DFT results

| Formula | Space group | Case | Method | Remark | Result | experimental value |
|---|---|---|---|---|---|---|
| La2InSn9 | P4/mmm, tetragonal | - | DFT-r2SCAN | - | bandgap calculated with spin–orbit coupling (SOC) 0.00 eV | - |
| C8H9N3O | P-1, triclinic | - | r2SCAN+rVV10 | - | EFG tensor eigenvalue Vzz for O -13.6 ×10²¹ V/m²; oxygen electric field gradient (EFG) asymmetry parameter 0.51; absolute value of the nuclear quadrupole coupling constant of oxygen 8.43 MHz; max. NQR freq. (O) 2.42 MHz | - |
| ideal β-cristobalite SiO2 | - | conduction electrons | HSE06+SOC | - | thermopower at 600 K for a doping level of 1e+18 cm⁻³ -518 uV/K; thermopower at 600 K for a doping level of 1e+19 cm⁻³ -322 uV/K; thermopower at 600 K for a doping level of 1e+20 cm⁻³ -142 uV/K | - |
| Zr2PdIn | P4/mmm, tetragonal | - | DFT-PBEsol | without LO-TO splitting | top zone-centre optical mode 175 cm⁻¹ | - |
| cubic Zr3N4 | - | - | DFT-r2SCAN | - | maximum longitudinal piezoelectric stress coefficient 0.99 C/m2; effective d33 along the optimum direction 5.0 pC/N; highest shear-mode piezoelectric charge coefficient 8.6 pC/N; hydrostatic charge coefficient dh (absolute value) 0.0 pC/N; largest longitudinal piezoelectric voltage constant 12.5 mV m/N; largest squared thickness coupling factor 0.8 % | - |
| In3AsTe3 | Cm, monoclinic | - | r2SCAN+rVV10 | - | mean energy of the filled arsenic 4p states measured from the valence band edge -3.18 eV; occupation n_5s per Te atom 1.7; mean energy of the filled tellurium 5s states measured from the valence band edge -11.21 eV; occupation n_5p per Te atom 4.3; mean energy of the filled tellurium 5p states measured from the valence band edge -2.71 eV | - |
| Pd3RhSe4 | P2/m, monoclinic | double counting: fixed, bands: pbesol, kelvin: 600 | PBEsol+DMFT at 600 K with a fixed double counting | - | magnetic-ion character at the poorer band edge in DMFT, set to 0 if gapless or if a wide band determines the gap 0.00 % | - |
| CoPd3 | Pmmn | spins 90° spiral | DFT-PBEsol | - | average nearest-neighbor distance 2.656 Å | - |
| ThTe2I2 | C2/m | at 300 K | r2SCAN+rVV10 | - | median mean free path Λ of thermal energy carriers 26 nm; median velocity of the phonons responsible for heat conduction 1.2 km/s; κ-weighted median phonon relaxation time 20 ps | - |
| Hf2Pt2ZnHg | C2/m, monoclinic | +1.6% biaxial strain in the (001) plane | DFT-r2SCAN | - | wavenumber of the lowest-lying optical phonon at the Brillouin zone centre (negative if imaginary) 48.43 cm⁻¹ | - |
| Ta2Ni3S8 | Pbam | - | r2SCAN+SOC | The undoped crystal's own electrons and holes change the coefficient by 10 μV/K or more up to 10¹⁹ per cm³ at 600 K and up to 10²⁰ at 900 K, and the second set's often at heavier doping and lower temperature too. Those values, of which some even have their sign reversed, hang on the gap, and on giving electrons and holes the same relaxation time. r2SCAN usually makes a gap too narrow | intrinsic Seebeck coefficient at 600 K -455 uV/K; intrinsic Seebeck coefficient at 900 K -334 uV/K | - |
| Ba2In7Sn | P-4m2 | at 1 GPa | DFT (LDA) | doubtful | density of states N(E) averaged over approximately EF ± 0.2 eV 0.287 states/eV per atom | - |
| Y3PS2 | C2/c, monoclinic | - | DFT-r2SCAN | - | density of states N(E) averaged over approximately EF ± 0.4 eV 0.353 states/eV per atom; total energy with respect to the Immm-ordered phase 0.090 meV per atom | - |
| anatase TiO2 | I4_1/amd, tetragonal | -1% uniaxial strain along [100] | HSE06+BSE | - | lowest direct exciton binding energy 0.367 eV; spectral position of the lowest-energy bright exciton 3.697 eV; photon energy at which the absorption coefficient reaches 10 μm⁻¹ 3.553 eV; reflectance at 589 nm 19.13 %; optical constant n at 589 nm 2.555 | TiO2 (I41/amd): exciton binding = 0.18 eV (for the direct exciton, relative to the direct gap, at 20 K, by photoemission and ellipsometry, on an n-doped single crystal); unstrained TiO2 (anatase, I41/amd): refractive index = 2.6 (at 589 nm, single listed index) |
| ZnTe0.244Se0.756 | F-43m | random alloy | r2SCAN+rVV10 | - | heat of formation -0.7 eV atom⁻¹ | - |
| cubic Sr2MgWO6 | - | conduction electrons | HSE06+SOC | - | thermopower at 300 K for a doping level of 1e+18 cm⁻³ -714 uV/K; thermopower at 300 K for a doping level of 1e+19 cm⁻³ -516 uV/K; thermopower at 300 K for a doping level of 1e+20 cm⁻³ -318 uV/K; thermopower at 300 K for a doping level of 1e+21 cm⁻³ -129 uV/K | - |